Calculated properties

Calculations on mobile electrons in CdSbS2Br in C2/m with HSE06 + spin-orbit coupling yield a highest power factor over relaxation time (300 K) of 13 ×10¹⁰ W/(m K² s), a highest power factor over relaxation time (600 K) of 26 ×10¹⁰ W/(m K² s) and a highest power factor over relaxation time (900 K) of 34 ×10¹⁰ W/(m K² s). With r²SCAN, we obtain for InRbS2 in I-4m2 a lowest optical phonon at the zone centre (negative if imaginary) of 66.10 cm⁻¹, a mean lattice thermal conductivity at 300 K of 2.731 W/(m K), a lattice thermal conductivity across the c axis at 300 K of 3.355 W/(m K), a lattice thermal conductivity along the c axis at 300 K of 1.484 W/(m K) and a mean lattice thermal conductivity at 300 K with a single isotope of each element of 2.750 W/(m K). Calculations on orthorhombic SnSe in Pnma with PBEsol yield a static permittivity of 57.3. Measurements on it find a static permittivity of 45 (orthorhombic, distorted NaCl). With r²SCAN, we obtain for δ-YH2 in Fm-3m a bulk modulus of 85 GPa. As measured, YH2 (Fm-3m) has a bulk modulus of 86.4 GPa. With r²SCAN, we obtain for TiULiSe4 in Imma a net moment of 0.43 μB/atom. With r²SCAN, we obtain for GaLa3Ge in Pmmn a volume of 29.3 Å³/atom. With HSE06, we obtain for PbPt5 in Cmmm an energy of formation of -0.12 eV/atom. With r²SCAN, we obtain for Ru2Y2O7 pyrochlore(110) surface (terminated by a half-occupied layer of O, with a half-occupied layer of YRu, a half-occupied layer of O and YRuO3 beneath) a surface energy of 1.49 J/m2. Calculations on OF2 in Aea2 with r²SCAN+rVV10 yield a density of 2.16 g/cm³, an energy above competing phases of 88 meV/atom and a cohesive energy of 1.56 eV/atom. Calculations on Ti5S8(20-1) surface in C2/m (terminated by 4 S, with 4 Ti beneath) with r²SCAN yield a work function of 5.63 eV. Calculations on PtHf3 in Pm-3n with LDA yield a density of states within about 0.2 eV of the Fermi level of 1.119 states/eV per atom. With r²SCAN+rVV10, we obtain for NpBiTl2S4 in P2/m a cohesive energy of 4.05 eV/atom and a density of 7.55 g/cm³. Calculations on C12H9Cl3INO in P-1 with r²SCAN+rVV10 yield an electrons per atom (filled shells, N 2p) of 4.0, a band centre from the valence band top (filled shells, N 2p) of -5.80 eV, an electrons per atom (filled shells, I 5p) of 5.0, a band centre from the valence band top (filled shells, I 5p) of -1.79 eV, an electrons per atom (filled shells, Cl 3p) of 5.0 and a band centre from the valence band top (filled shells, Cl 3p) of -3.80 eV. With r²SCAN with HSE06 band edges, we obtain for the V(O) defect in paracelsian-type Ga2SrSi2O8 (crystallographic site 4e at (0.01, 0.07, 0.31), synthesis conditions most favoring the defect) (remark: further charges may be stable) a formation energy with Fermi level in mid gap of 1.41 eV. Calculations on SnRu2Y2 in Immm with r²SCAN yield a mean interband ε2 from 800 to 2500 nm of 31. With r²SCAN, we obtain for Cu3Ba4O6Se in Im-3m a unscreened plasma energy of free electrons of 2.28 eV, a sunlight absorbed by an opaque piece of 79 %, a daylight through a 10 nm film of 84 % and a mean interband ε2 from 800 to 2500 nm of 4.6. With r²SCAN + spin-orbit coupling, we obtain for BaLiGe2 in Pnma (remark: The undoped crystal's own electrons and holes change the coefficient by 10 μV/K or more up to 10²¹ per cm³ at 300 K, up to 10²¹ at 600 K and up to 10²¹ at 900 K, and the second set's often at heavier doping and lower temperature too. Those values hang on the overlap, and on giving electrons and holes the same relaxation time. r2SCAN can close a real gap. HSE06 gives these bands no gap) a undoped conductivity over relaxation time (c, 300 K) of 15 ×10¹⁸ per Ω m s, a undoped conductivity over relaxation time (c, 600 K) of 17 ×10¹⁸ per Ω m s and a undoped conductivity over relaxation time (c, 900 K) of 19 ×10¹⁸ per Ω m s. With r²SCAN, we obtain for 3C-SiC (100) with a NbB overlayer an interface energy of 2.55 J/m². With r²SCAN, we obtain for Y4RuCd in F-43m a mean on site force constant (Y) of 79 N/m, a mean on site force constant (Ru) of 66 N/m and a mean on site force constant (Cd) of 54 N/m. Calculations on Ag4SiO4 in P42/n with r²SCAN shifted to the HSE06 gap yield a refractive index at 589 nm (across c) of 2.39 and a refractive index at 589 nm (along c) of 2.36. With DD-RSH-CAM, we obtain for the I(Se) defect in Al2BiSe4 in P4/nnc a transition level above valence band (+1/-1) of 2.54 eV and a transition level below conduction band (+1/-1) of 0.76 eV. With r²SCAN, we obtain for ZnRh2Sc2 in C2/c an interband ε2 (3 eV) of 18 and an interband ε2 (5 eV) of 8.2. With an estimate of Ce³⁺'s light (r²SCAN+U ΔSCF and a learned potential's force constants), we obtain for langbeinite-type Zr2Ba2Si3O12 (remark: in a strongly distorted host) an estimated Stokes shift of Ce³⁺ of 0.39 eV and an estimated width of each of Ce³⁺'s two emission bands at 300 K of 242 meV. Calculations on ZnNi2Ta in P4/mmm with r²SCAN yield a calculated band gap with spin-orbit coupling of 0.00 eV. Calculations on Zr3Sc2N4 in C2/m with anisotropic Eliashberg theory in r²SCAN yield a superconducting temperature by anisotropic Eliashberg theory in r2SCAN of 3.0 K. Calculations on CdSe in R3m (temperature: 300 K) with r²SCAN+rVV10 yield a frequency below which heat is carried (50%) of 29 cm-1 and a frequency below which heat is carried (90%) of 75 cm-1. Calculations on non-crystalline Ge40S34Se26 with r²SCAN+rVV10 (remark: a learned potential made the glass; its conductivities tend to be high) yield a Cahill-Pohl minimum thermal conductivity at 300 K of 0.36 W/(m K), a Cahill-Pohl minimum thermal conductivity at high temperature of 0.37 W/(m K), a longitudinal speed of sound of 2.76 km/s and a transverse speed of sound of 1.57 km/s. With LDA, we obtain for TaYGe(100) surface in P4/nmm (6.0 Å thick) a work function of 3.92 eV. Calculations on ZnPd2 in Pnma with r²SCAN yield a volume of 14.3 Å³/atom. With MS-B86bl, we obtain for CrO in P42/mmc (remark: not the ground state) a calculated band gap of 0.00 eV. With HSE06, we obtain for FrGaS2 in C2/c a volume of 33.4 Å³/atom. With PET-OMat-S+D3(BJ) (machine-learned potential), we obtain for AlMgNS in P4/mmm a lowest optical phonon at the zone centre (negative if imaginary) of -287.0 cm⁻¹.